SrAg2GeF8 (space group P2/m), (001) surface, ending in F over 2 Ag, from the bulk band edges
functional: hybrid DFT (HSE06)
surface EA: 2.47 eV

NiSb2F12 (space group P-1), (011) face, F-terminated, with F and F beneath, from the bulk band edges
functional: r2SCAN+U+rVV10
surface EA: 6.01 eV

Mg2OSe (space group Pmmn), (010) face, Mg2OSe-terminated, with Mg2OSe beneath, from the bulk band edges
functional: DFT (r2SCAN)
surface EA: 1.42 eV

CuPtF6 (space group P-1), (01-1) face, terminated by half a layer of F, with half a layer of F and 2 F beneath, from the bulk band edges
functional: DFT (r2SCAN)
surface EA: 7.32 eV

monoclinic Ag2CO3, (11-1) face, Ag-terminated, with 2 O beneath, from the bulk band edges
functional: hybrid DFT (HSE06)
surface EA: 4.05 eV

CsGaTe2 (space group C2/c), (11-1) face, Cs-terminated, with Te and Cs2Te2 beneath, from the bulk band edges
functional: r2SCAN+rVV10
surface EA: 2.78 eV

Ca9Sn3O2 (space group P-3m1), (10-10) face, terminated by 2 Ca, with CaSnO, 2 Ca and CaSnO beneath, from the bulk band edges
functional: hybrid DFT (HSE06)
surface EA: 2.95 eV

CaBiO3 (space group R3), (10-17) face, Bi-terminated, with O beneath, from the bulk band edges
functional: DFT (r2SCAN)
surface EA: 3.64 eV

Al2TiO5 (space group Cmc21), (100) surface, ending in Al2TiO5 over Al2TiO5, from the bulk band edges
functional: DFT (r2SCAN)
surface EA: 3.40 eV

CdSb2 (space group Pna21), (010) face, Cd-terminated, with Sb and Sb beneath, from the bulk band edges
functional: hybrid DFT (HSE06)
surface EA: 3.25 eV

BiSiTe3 (space group P-31m), (0001) face, terminated by 3 Te, with Si beneath, from the bulk band edges
functional: hybrid DFT (HSE06)
surface EA: 4.00 eV

4H-ZnS (space group P63mc), (10-10) surface, ending in ZnS over Zn2S2, from the bulk band edges
functional: DFT (r2SCAN)
surface EA: 3.61 eV
measured: ZnS (zincblende, F-43m): surface electron affinity = 3.9 eV

CdTe (space group Pbca), (110) surface, 9.0 Å film
functional: DFT (LDA)
surface EA: 4.60 eV
measured: CdTe (F-43m): surface electron affinity = 4.28 eV (p-type)

RbSm(CO3)2 (space group C2/c), (11-1) surface, ending in SmCO3 over O, from the bulk band edges
functional: DFT (r2SCAN)
remark: 4f levels left out
surface EA: 1.19 eV

Ba2HfS4 (space group I4/mmm), (110) surface, ending in half a plane of S over Ba2HfS2, from the bulk band edges
functional: r2SCAN+rVV10
surface EA: 4.77 eV

K6CoSe4 (space group P63mc), (10-10) face, K-terminated, with 2 K beneath, from the bulk band edges
functional: hybrid DFT (HSE06)
surface EA: 0.63 eV

Ca2Ga2O5 (space group Ima2), (110) surface, ending in half a plane of Ga over CaO, from the bulk band edges
functional: DFT (r2SCAN)
surface EA: 2.64 eV

IrF5 (space group C2/c), (100) surface, ending in F over F and IrF, from the bulk band edges
functional: r2SCAN+rVV10
surface EA: 8.25 eV

Mg2CdHgTe4 (space group P3m1), (11-20) face, 9.2 Å thick
functional: SOGGA
surface EA: 3.79 eV

SrInAlGe2 (space group P3m1), (11-20) face, 8.7 Å thick
functional: PBEsol+D3
surface EA: 3.55 eV

Ba2MgBi2 (space group Cmc21), (110) face, 9.6 Å thick
functional: DFT (r2SCAN)
surface EA: 2.02 eV

Ba8In8O19 (space group Cm), (010) face, terminated by 3 Ba, with 4 O beneath, from the bulk band edges
functional: hybrid DFT (HSE06)
surface EA: 0.42 eV

MgAs2, (001) film, ≈8 Å thick, As → P substitution at the outermost As sites
functional: DFT (r2SCAN)
EA: 3.36 eV

Zn4MnS5 (space group Cm), (510) face, Zn4MnS5-terminated, with Zn4MnS5 beneath, from the bulk band edges
functional: DFT (r2SCAN)
surface EA: 3.51 eV

Ba3V2Se8 (space group R-3m), (01-15) face, terminated by 3 Se, with Se beneath, from the bulk band edges
functional: hybrid DFT (HSE06)
surface EA: 4.04 eV

MoTe2 (space group Cmce), (001) face, Te-terminated, with Mo, pattern: 1 of 2 that end so beneath, from the bulk band edges
functional: r2SCAN+rVV10
surface EA: 4.01 eV
measured: MoTe2 (P63/mmc): surface electron affinity = 4.14 eV (film, 5.6 nm, UPS valence edge combined with the Tauc gap)

Ba2La2ZnW2O12 (space group R-3), (10-17) face, O-terminated, with O, O and O beneath, from the bulk band edges
functional: hybrid DFT (HSE06)
surface EA: 2.63 eV

Cs2KIrF6 (space group Fm-3m), (110) surface, 12.8 Å film
functional: HISS
surface EA: 1.39 eV

CaMn(CO3)2 (space group R-3), (0001) surface, ending in half a plane of Mn over CO3, from the bulk band edges
functional: r2SCAN+U
surface EA: 0.79 eV

B-Gd2O3, (20-1) face, O-terminated, with O and 2 Gd beneath, from the bulk band edges
functional: DFT (r2SCAN)
surface EA: 2.18 eV
measured: Gd2O3 (Ia-3): surface electron affinity = 2.5 eV

Sr5Bi2O2 (space group P4/mmm), (101) surface, ending in half a plane of Bi over Sr, from the bulk band edges
functional: hybrid DFT (HSE06)
surface EA: 2.44 eV

C2H10F10N2Np2 (space group C2/c), (100) surface, ending in H over F, from the bulk band edges
functional: r2SCAN+rVV10
surface EA: 3.70 eV